[HSE] La3BeAlS7 (lanthanum beryllium aluminum sulfide) (#173), nitrogen substitutional on sulfur, on the 6c site with fractional coordinates (0.08, 0.22, 0.55): ε(1+/1-) − E_v = 1.07 eV, E_c − ε(1+/1-) = 1.93 eV
[r²SCAN] Li2PdP2O7 (#74), T = 300 K: phonon frequency at 50% of cumulative κ_lat (grain size 100 nm) = 65 cm⁻¹, phonon frequency at 90% of cumulative κ_lat (grain size 100 nm) = 224 cm⁻¹
[OFR2] AuAl (P63/mmc): theoretical energy gap = 0.00 eV; vs experimental value: AuAl (monoclinic B31, P21/m): band gap 0 eV (metallic, no gap)
[BLYP] hcp Cu (P63/mmc): lowest q = 0 optical phonon frequency ν_opt (minus sign if imaginary) = 89.65 cm⁻¹
[r²SCAN] intermetallic Ca2Fe2Ni15 (#166): Ca-site V_zz = 1.69 ×10²¹ V/m², (V_xx − V_yy)/V_zz at the Ca site = 0.00, modulus of the calcium nuclear quadrupole coupling e²Qq/h = 1.67 MHz, Ca NQR frequency ν_NQR (highest line) = 0.358 MHz, Fe-site V_zz = -0.97 ×10²¹ V/m², (V_xx − V_yy)/V_zz at the Fe site = 0.00
[r²SCAN] Fe4Si (iron silicide) (#87): average Bader charge of Fe = 0.07 e, average Bader charge of Si = -0.30 e
[r²SCAN] La2Ir5Ge3 (lanthanum iridium germanide) (#72): unscreened Drude ħω_p = 2.27 eV, smallest principal Drude plasma energy ħω_p = 1.90 eV, energy of the lowest plasmon mode = 15.45 eV, localized surface plasmon resonance quality factor −ε_1/ε_2 at 633 nm = 0.06, solar absorptance of an opaque sample = 44 %, light transmittance τ_v of a 10 nm layer = 27 %
[r2SCAN with HSE06 band edges] PdSO4 (C2/c), N on O's site, site 8f at 0.17 0.06 0.79: ε(1+/0) − E_v = 0.46 eV, E_c − ε(1+/0) = 2.70 eV, ε(0/1-) − E_v = 2.15 eV, E_c − ε(0/1-) = 1.00 eV
[HSE] Mg2GeO4 (#74): optical dielectric constant = 3.09, refractive index (RI) = 1.76, birefringence Δn = 0.085, sub-gap reflectivity R = 0.075, high-frequency polarizability α_∞ = 7.07 Å³ per formula unit; vs experimental value: Mg2GeO4 (Fd-3m): refractive index 1.769 (powder, at 589 nm, grain immersion in white light)
[r²SCAN] V2CSb (#194): plasma energy ħω_p = 3.45 eV, r.m.s. Fermi speed = 3.89 ×10⁵ m/s, ρ_0λ product = 16.8 ×10⁻¹⁶ Ω m², smallest intraband plasma frequency = 3.16 eV, max. plasma freq. = 3.59 eV, figure of merit ρλ along the optimal transport axis = 15.0 ×10⁻¹⁶ Ω m²
[r²SCAN] intermetallic BaCoZnGa2 (#123): L* = 78, a* (CIELAB colour) = 0.00, b* value = 1, metric chroma C*_ab = 1
[r²SCAN] K4U3TiN8 (potassium uranium titanium nitride) (#5): electron occupation of the 3d subshell per titanium atom = 2.2, titanium 3d band centre (filled states only, valence band top at zero) = -3.16 eV, electron occupation of the 2p subshell per nitrogen atom = 3.9, nitrogen 2p band centre (filled states only, valence band top at zero) = -2.89 eV
[r²SCAN] RhSn2 (Cmce): N(E_F) = 0.29 per eV per atom
[r2SCAN+rVV10] Cs3Sn2Br9 (cesium tin bromide) (#164): atomic volume = 35.3 Å³ per atom
[r2SCAN and HSE06] BaAgZnF6 (barium silver zinc fluoride) (#5): C46 = -7.1 GPa
[HSE] Lu2Sc4TaO12 (P1) (remark: doubtful: the average over energy may be far from the value at the Fermi level itself, and can even change the other way): DOS near E_F (about ±0.4 eV) = 0.263 states/eV per atom